Calculated properties

| Compound | Symmetry | System | Method | Volume [Å³/atom] | expt. |
|---|---|---|---|---|---|
| Ni3Cu4Ge2 | P-62m | - | r²SCAN | 11.7 | - |
| triclinic Ba6Al4B14O33 | P-1, No. 2 | - | rev-vdW-DF2 | 12.6 | volume = 12.44 Å³/atom (290 K, diffraction) |
| SrGe4O9 | P321 | - | r²SCAN | 12.7 | volume = 12.60 Å³/atom (293 K, diffraction) |
| orthorhombic ordered ScSb0.2As0.8 | Immm, No. 71 | - | r²SCAN | 21.5 | - |
| monoclinic PaTl2NaS4 | P2/m, No. 10 | - | r²SCAN+rVV10 | 25.9 | - |
| tetragonal SnPb4S3Se2 | I4/mmm, No. 139 | P = 4 GPa | AM05 | 25.0 | - |
| gamma-P3N5 | - | P = 4 GPa | PET-OMat-S (machine-learned potential) | 9.3 | P3N5 (Imm2) at ambient pressure: volume = 9.25 Å³/atom (diffraction) |
| trigonal ZnBa2F6 | P-3m1, No. 164 | - | mBEEF | 15.0 | - |
| AlB2-type YB2 | P6/mmm, No. 191 | - | r²SCAN | 12.2 | volume = 11.98 Å³/atom (diffraction) |
| tetragonal NiYSi | I41md, No. 109 | - | r²SCAN | 18.0 | - |
| MnCu2TeO6 | R3 | -0.75% biaxial strain in the (0001) plane | MACE-MPA-0 (machine-learned potential) | 11.3 | - |
| orthorhombic AlTiO3 | Pnma, No. 62 | - | GGA-PBEsol | 9.0 | - |
| triclinic TaSc2S5 | P-1, No. 2 | - | r²SCAN+rVV10 | 20.7 | - |
| monoclinic K8Zn4Ge4O17 | P21, No. 4 | - | r²SCAN | 15.2 | - |
| cubic Fe4TaSc | F-43m, No. 216 | - | r²SCAN | 13.9 | - |
| orthorhombic Zn3Ag | Pmm2, No. 25 | - | r²SCAN | 14.9 | - |
| AgCrS2 | R-3m | - | r²SCAN | 19.6 | AgCrS2 (R3m): volume = 17.93 Å³/atom (4 K, diffraction) |
| monoclinic Au2Sr5N2 | C2/m, No. 12 | - | r²SCAN+rVV10 | 29.0 | - |
| hexagonal PdIrRe6 | P-6m2, No. 187 | - | r²SCAN | 14.5 | - |
| tetragonal Mg3Au4Mn | I4/mmm, No. 139 | +1.5% isotropic strain within the (001) plane | SevenNet-0 (machine-learned potential) | 17.6 | - |
| rhombohedral MnNaCl3 | R-3, No. 148 | - | SevenNet-0 (machine-learned potential) | 24.0 | volume = 23.36 Å³/atom (diffraction) |
| monoclinic SnTi3O8 | P2, No. 3 | - | HSE06 | 10.5 | - |
| tetragonal AlNiRuNb | I-4m2, No. 119 | P = 8 GPa | LDA | 13.0 | - |
| orthorhombic PdCo2 | Pnma, No. 62 | - | r²SCAN | 12.3 | - |
| Rb2PbS2 | Ibam | - | r²SCAN | 36.4 | - |
| orthorhombic Au2PtMg5 | Pbam, No. 55 | - | r²SCAN | 17.9 | - |
| monoclinic WNiO4 | P21/c, No. 14 | - | PET-OMat-S (machine-learned potential) | 11.4 | WNiO4 (P2/c): volume = 10.65 Å³/atom (diffraction) |
| orthorhombic Al2ZnNiIr2Ta3 | Amm2, No. 38 | - | vdW-DF-cx | 15.0 | - |
| orthorhombic TaYO4 | Cmc21, No. 36 | - | HSEsol | 12.8 | TaYO4 (P2/c): volume = 12.22 Å³/atom (diffraction) |
| rhombohedral SrBa2H3O3Br3 | R3, No. 146 | -1% [11-20] uniaxial strain | GGA-PBEsol | 20.4 | - |
| rhombohedral Ga5N3As2 | R3m, No. 160 | - | GGA-PBEsol | 15.4 | - |
| triclinic C14H11N2NdO11 | P-1, No. 2 | - | r²SCAN+rVV10 | 9.8 | - |